DFT results

[r2SCAN+SOC] Ta3SBr7 [Cm] (remark: The undoped crystal's own electrons and holes change the coefficient by 10 μV/K or more up to 10¹⁸ per cm³ at 600 K and up to 10¹⁹ at 900 K, and the second set's often at heavier doping and lower temperature too. Those values, of which some even have their sign reversed, hang on the gap, and on giving electrons and holes the same relaxation time. r2SCAN usually makes a gap too narrow. HSE06 gives these bands a gap of 1.58 eV; The holes are so heavy that they may hop rather than move in bands, which the calculation assumes): 600 K conductivity-to-relaxation-time ratio (undoped) = 0.00067 ×10¹⁸ per Ω m s, 900 K conductivity-to-relaxation-time ratio (undoped) = 0.021 ×10¹⁸ per Ω m s
[MACE-MPA-0+D3(BJ) (machine-learned potential)] InLaO3 [P63/mmc], uniaxial [11-20] strain of -3%: mean atomic volume = 15.7 A^3/atom [measured: unstrained InLaO3 (Pnma): volume = 13.97 Å³/atom (295 K, diffraction)]
[HISS] SnCa3S4 [P4/mmm]: calculated bandgap energy = 0.92 eV
[r2SCAN+rVV10] Sr3Sb5 [P-1]: plasma frequency = 3.69 eV, √⟨v_F²⟩ = 7.17 ×10⁵ m/s, ρ_0 × λ = 28.6 ×10⁻¹⁶ Ω m², smallest principal plasma frequency = 1.39 eV, maximum plasma frequency = 5.35 eV, resistivity × MFP along the best axis = 14.8 ×10⁻¹⁶ Ω m²
[r2SCAN+rVV10 shifted to the HSE06 gap] U3NaCs3Se8 [R-3m]: calculated absorption onset relative to the band gap = 0.09 eV, E_onset (direct absorption, α = 10/μm) = 2.39 eV, direct optical absorption coefficient α at λ = 589 nm = 0.00 per μm, ideal solar cell efficiency for a 0.5 μm thick absorber with direct absorption only = 15.1 %
[r2SCAN+rVV10] ZnBa2SbP [P21/m]: phonon cutoff frequency = 370 cm^-1, highest zone-center longitudinal optical phonon frequency = 370 cm^-1, mean vibrational frequency = 123 cm^-1, Debye temperature from the first moment of the phonon density of states = 237 K, maximum phonon gap = 105 cm^-1, zero-point vibrational energy = 22.9 meV/atom
[hybrid DFT (HSE06)] TiCaO3 [R-3], (10-11) surface, 13.1-Å-thick slab: surface ionisation energy = 6.00 eV
[rev-vdW-DF2] GaSeH [P1]: mean atomic volume = 21.7 A^3/atom
[r2SCAN+SOC] AlCsP2Se4S3 [C2]: energy separation of the spin-split valence bands = 8 meV, valence-band linear Rashba/Dresselhaus spin-splitting coefficient = 0.13 eV Å, spin splitting of the conduction band = 25 meV, conduction-band spin-splitting coefficient α = 0.09 eV Å
[DFT (r2SCAN)] Gd2GeO5 [P21/c], at 300 K: phonon thermal conductivity (κ_ph) = 2.1 W/m·K, lattice thermal conductivity κ_pure of isotopically pure material = 2.2 W/m·K, lattice thermal conductivity at a crystallite size of 100 nm = 1.8 W/m·K, phononic thermal diffusivity = 0.91 mm²/s, volumetric heat capacity at constant volume = 2.37 MJ/(m³ K), heat-capacity-weighted relative anharmonic linewidth (% of phonon frequency) = 2.9
[r2SCAN+rVV10] platinum (100) [Fm-3m] on NdGa2 (10-11) [P6/mmm], coincidence cell 4: work of separation = 4.34 J/m², shortest distance across the interface = 2.41 Å, contact potential difference Φ(Pt) − Φ(NdGa2) = 1.88 eV
[r2SCAN+rVV10] Pm-3n W(100) on Fm-3m NbN(100): work of separation = 3.49 J/m², shortest distance across the interface = 2.08 Å, contact potential difference Φ(W) − Φ(NbN) = 2.26 eV
[DFT (r2SCAN)] Rb2MoO8 [P21/c]: E_hull = 277 meV/atom, cohesive energy of the solid = 3.89 eV atom⁻¹, D_calc = 3.70 g/cm3
[r2SCAN+rVV10 shifted to the HSE06 gap] C28H30MnN4O8 [P-1]: long-wavelength limit of the optical refractive index n_∞ = 1.71, electronic contribution to the dielectric constant = 2.92, optical constant n at 589 nm = 1.74, long-wavelength refractive-index anisotropy = 0.310, birefringence Δn at 589 nm = 0.340, reciprocal dispersive power = 28
[DFT (r2SCAN)] Mn5TaSc2B2 [P4/mbm]: DOS at E_F with SOC = 0.47 per eV per atom, cohesive energy E_c including the spin-orbit interaction = 4.66 eV atom⁻¹
[HISS] ZnGa2GeN4 [I-42m]: calculated HISS band gap = 3.85 eV, calculated difference between the lowest direct and fundamental band gaps (E_dir − E_g) in HISS = 0.00 eV [measured: ZnGa2GeN4 (alloy, P63mc): band gap = 3.02 eV]
[r2SCAN+rVV10] Ga16Ni7TeS32 [C2/m]: magnetic moment = 0.04 μB per atom
[PET-MAD-S 1.6 (machine-learned potential)] BiLi2SbTe4 [P2/m], neutral Sb_Te (next to 2 Bi, 3 Li and 1 Sb), vs. pure elements, 32 atoms/cell: formation energy = 0.97 eV
[r2SCAN+D3(BJ)] NbS [P-6m2]: mean atomic volume = 15.4 A^3/atom [measured: volume = 15.55 Å³/atom (diffraction)]
[r2SCAN+rVV10] CdI2-type SiS2: conduction-band effective mass parallel to the ab plane = 0.27 m₀, electron effective mass along the c axis = 4.3 m₀
[DFT (r2SCAN)] Al4RhLaGe2 [P4/mmm]: lightness (L*) = 78, a* (CIELAB colour) = 2, b* coordinate in CIELAB colour space = 2, CIELAB chroma = 3
[r2SCAN with HSE06 band edges] CaS2C2N2 [C2/c], Va_N: (+1/0) level relative to the valence band maximum = 2.05 eV, (+1/0) level's depth below the conduction band minimum = 2.54 eV, (0/-2) level relative to the valence band maximum = 3.14 eV, (0/-2) level's depth below the conduction band minimum = 1.46 eV, (-2/-3) level relative to the valence band maximum = 4.13 eV, (-2/-3) level's depth below the conduction band minimum = 0.47 eV
[hybrid DFT (HSE06)] AlGaCu2Se4 [I-42m]: calculated lowest direct bandgap = 1.37 eV, bandgap calculated with spin–orbit coupling (SOC) = 1.34 eV [measured: CuAl0.5Ga0.5Se2 (alloy): band gap = 2.21 eV (single crystal, 10 K, from A exciton series, wavelength-modulated reflectivity)]
[DFT (r2SCAN)] Zr2ScSb [Cmcm]: average interband ε₂ between 800 and 2500 nm = 32
[r2SCAN+SOC] MgAg2SiS4 [I-42m], conduction electrons: thermoelectric power (TEP) at 600 K with doping of 1e+18 per cubic centimetre = -411 μV/K, thermoelectric power (TEP) at 600 K with doping of 1e+19 per cubic centimetre = -220 μV/K, thermoelectric power (TEP) at 600 K with doping of 1e+20 per cubic centimetre = -75 μV/K
[r2SCAN+rVV10] Sr2SnSbP [P21/m]: elastic tensor component C11 = 50.3 GPa, elastic tensor component C12 = 19.0 GPa, elastic tensor component C13 = 26.6 GPa, elastic tensor component C22 = 73.0 GPa, elastic tensor component C23 = 29.7 GPa, elastic tensor component C33 = 58.8 GPa
[DFT (PBEsol)] WCaO4 [I41/a], shear strain of +1.12% between the [110] and [001] directions: calculated bandgap energy = 4.09 eV
[r2SCAN+rVV10 with HSE06 band edges] film of platinum (100) [Fm-3m] on NdCuS2 (011) [P21/c] (remark: this method failed a lab check: a barrier's change between two metals on one substrate; 4f levels left out): Schottky barrier Φ_n = 1.14 eV, Schottky barrier Φ_p = 0.93 eV
[r2SCANh] ZnTmCsTe3 [Cmcm] (remark: 4f levels left out): calculated lowest direct bandgap = 2.28 eV
[DFT (r2SCAN)] Al2Pd5La [Immm]: unscreened Drude ħω_p = 4.34 eV, lowest unscreened intraband plasma energy over electric-field directions = 3.61 eV, energy of the lowest-lying plasmon = 22.56 eV, localised surface plasmon Q factor (−ε_1/ε_2) for 633 nm light = 0.08, solar absorptance of an opaque sample = 40 %, visible transmittance T_vis at a film thickness of 10 nm = 21 %
[DFT (r2SCAN)] AlZr4Ge [I422]: V_zz(Zr) = 6.50 ×10²¹ V/m², η of the EFG at Zr = 0.78, magnitude of e²qQ/h at the Zr site = 27.6 MHz, highest ν_NQR(Zr) = 7.58 MHz, V_zz(Al) = 3.27 ×10²¹ V/m², η of the EFG at Al = 0.00
[HSE06+SOC] GaMgY [P-62m]: 300 K conductivity-to-relaxation-time ratio (undoped) = 52 ×10¹⁸ per Ω m s, 600 K conductivity-to-relaxation-time ratio (undoped) = 53 ×10¹⁸ per Ω m s, 900 K conductivity-to-relaxation-time ratio (undoped) = 55 ×10¹⁸ per Ω m s